Formula; Space group; Case; Theory; Remark; Result; experiment
Sc(IO3)3; R-3, rhombohedral; -; r2SCAN, of the electrons alone, at long wavelengths; -; "linear birefringence 0.140; refraction index 1.995"; Sc(IO3)3 (P63): size of the birefringence 0.219 (at 546 nm)
Fe2WGa; Fm-3m, cubic; -; r2SCAN; -; "ρ_calc 11.79 g cm⁻³; ΔE vs. competing phases 119 meV atom⁻¹; cohesive energy per atom 5.01 eV per atom; total DOS at the Fermi energy 0.40 per eV per atom"; -
ThCu2P2; Pnma; -; r2SCAN; -; "ρ_calc 8.18 g cm⁻³; cohesive energy per atom 5.00 eV per atom; total DOS at the Fermi energy 0.092 per eV per atom"; -
Mg3PbSe4; Pm-3m; -; SCAN; -; E_form -1.1 eV per atom; -
Pb2SbTe; P4/nmm, tetragonal; -; r2SCAN; -; "ρ_calc 8.26 g cm⁻³; ΔE vs. competing phases 74 meV atom⁻¹; cohesive energy per atom 2.82 eV per atom; total DOS at the Fermi energy 0.47 per eV per atom"; -
zinc-blende GaSb; F-43m, cubic; -; LDA; -; average volume per atom 28 Å^3/atom; -
YScAlN3; P3m1, trigonal; -; PET-MAD-S 1.6 (machine-learned potential); -; "minimum optical phonon frequency ω_min at the Γ point (imaginary modes negative) 151.7 cm⁻¹; directionally averaged lattice thermal conductivity κ_L at room temperature 5.929 W/m·K; κ_L perpendicular to c at room temperature 5.643 W/m·K; lattice thermal conductivity parallel to c (300 K) 6.501 W/m·K; κ_l,avg (300 K, no isotope scattering) 5.930 W/m·K"; -
SrCeN2; Pmmm, orthorhombic; -; HSE06; -; computed E_g (direct) 0.98 eV; -
NiSnS2Br2; R-3m, rhombohedral; -; HSE06; -; computed E_g (direct) 2.63 eV; -
Na2Nb4O11; R-3c, rhombohedral; -; HSE06; -; computed energy gap 4.2 eV; Na2Nb4O11 (C2/c): band gap 3.6 eV (powder)
RbAgTa2O6; Fm-3m; -; r2SCAN, of the electrons alone; -; "refraction index 2.337; linear birefringence 0.000"; -
TiWPtCu; P4mm; -; PET-OMAD-S (machine-learned potential); -; minimum optical phonon frequency ω_min at the Γ point (imaginary modes negative) 143.1 cm⁻¹; -
TlMgBi; P4/nmm, tetragonal; in the KMgBi lattice; r2SCAN; -; "average nearest-neighbor distance 3.237 Å; avg. NN distance at the Tl site (9 neighbors) 3.735 Å"; -
ZrTc; Pm-3m, cubic; -; PBEsol; -; bulk resistivity at room temperature 7 μΩ cm; -
RuRhAgTi; F-43m, cubic; -; PBEsol; without LO-TO splitting; maximum zone-center phonon frequency (no LO-TO splitting) 208 cm⁻¹; -
GaB2F7; P1; -; r2SCAN+D4; -; E_form -2.8 eV per atom; -
BaZnF4; Cmc21, orthorhombic; -; at 0 K, r2SCAN; -; "max. clamped EO coefficient r_ij 1.39 pm/V; constant-strain EO figure of merit n³r in the most favorable direction 5.2 pm/V; maximum clamped n³r/ε (ε along the applied field) 0.47 pm/V"; -
CaBeC; Pnma; -; r2SCAN; -; r2SCAN high-frequency relative permittivity 9.73; -
Nb4PBr(110); P4mm, tetragonal; 7.1 Å thick; PBE; -; surface energy σ 1.0 J m-2; -
Pb3ScCl9; R-3, rhombohedral; -; r2SCAN; without LO-TO splitting; maximum zone-center phonon frequency (no LO-TO splitting) 302 cm⁻¹; -
BaMgHg; P63/mmc, hexagonal; -; r2SCAN; -; E_form -0.3 eV per atom; -
cubic perovskite CsCdF3; Pm-3m, cubic; (001) plane strained biaxially by -0.8%; HSE06; -; computed direct gap E_g,dir 6.825 eV; -
Cs2LiNbS4; P-1, triclinic; -; PBE; -; E_form -1.3 eV per atom; -
cuprite (Cu2O); -; at p = 5 GPa; GW (G₀W₀@PBE); -; computed energy gap 1.1 eV; Cu2O (Pn-3m) at ambient pressure: band gap 2.2 eV (0 K)
CaMgMo2O8; P-3m1, trigonal; -; r2SCAN; -; "ρ_calc 3.58 g cm⁻³; ΔE vs. competing phases 68 meV atom⁻¹; cohesive energy per atom 5.70 eV per atom"; -
CaCu5-type LaCu5; -; -; r2SCAN; -; bulk resistivity at room temperature 24 μΩ cm; -
galena (PbS); -; -; PBEsol; -; computed HOMO-LUMO energy gap ΔE_HL 0.191 eV; -
γ′-GaSe; -; -; r2SCAN+rVV10; -; E_form -0.7 eV per atom; GaSe (phase not stated): formation enthalpy -35 kcal/mol (298 K, combustion calorimetry)
CsThCl5; Pnma; -; r2SCAN+rVV10; -; "ρ_calc 3.59 g cm⁻³; ΔE vs. competing phases 39 meV atom⁻¹; cohesive energy per atom 4.49 eV per atom"; -
LiMn4O8; P2/m, monoclinic; -; r2SCAN+U; -; "largest atom-resolved magnetic moment 3.28 μB; saturation magnetisation μ_0M_s 1.19 T; ferromagnetic stabilization energy relative to the lowest competing magnetic order 8 meV per magnetic atom"; -
In2GaAlSb4; P-42m, tetragonal; -; PET-OMAD-S (machine-learned potential); -; average volume per atom 32 Å^3/atom; -
Co3MnF12; P-1, triclinic; -; HSE06; -; "largest atom-resolved magnetic moment 3.16 μB; saturation magnetisation μ_0M_s 0.34 T; ferromagnetic stabilization energy relative to the lowest competing magnetic order -57 meV per magnetic atom"; -